First-principles data

DFT (PBEsol) run on orthorhombic strontium trisulfide (SrS3) (Aea2), +2.4% equibiaxial strain in (001) finished: average volume per atom = 24.6 Å³ per atom
r2SCAN+rVV10 run on triclinic CaHg10TcTe4S8 (P1) finished: average volume per atom = 27.7 Å³ per atom
DFT (r2SCAN) run on BaAgSi6 (P4/mmm) finished: average volume per atom = 19.7 Å³ per atom
DFT (r2SCAN) run on Zn7In2Te9 (R3m) finished: average volume per atom = 29.2 Å³ per atom
DFT (r2SCAN) run on clinopyroxene CaFeSi2O6, spin polarization neglected finished: average volume per atom = 10.7 Å³ per atom; vs observed: CaFeSi2O6 (C2/c): volume 11.27 Å³/atom (297 K, diffraction)
DFT (r2SCAN) run on orthorhombic Sr3CaS2O2 (Cmmm) finished: average volume per atom = 22.2 Å³ per atom
DFT (PBEsol) run on tetragonal Fe-Ni compound Fe5Ni (P4/mmm), +1.5% strain applied along the [001] axis (remark: not the ground state) finished: average volume per atom = 11.1 Å³ per atom
DFT (r2SCAN) run on orthorhombic ZnAuF3 (zinc gold fluoride) (Pbca) finished: average volume per atom = 13.3 Å³ per atom
hybrid DFT (HSE06) run on monoclinic Pd-Ni compound Pd5Ni (C2/m) (remark: doubtful: the cell isn't fully relaxed) finished: average volume per atom = 14.6 Å³ per atom
DFT (PBEsol) run on tetragonal Na-Ag-Pd-Al compound Na2AgPd3Al4 (P-4m2) finished: average volume per atom = 18.6 Å³ per atom
r2SCAN+U run on Eu2Cu(SO4)2(OH)4 (P21/c) finished: average volume per atom = 11.1 Å³ per atom; vs observed: volume 10.97 Å³/atom (293 K, diffraction)
r2SCAN+rVV10 run on hexagonal TbYH2I4 (P-6m2) finished: average volume per atom = 26.6 Å³ per atom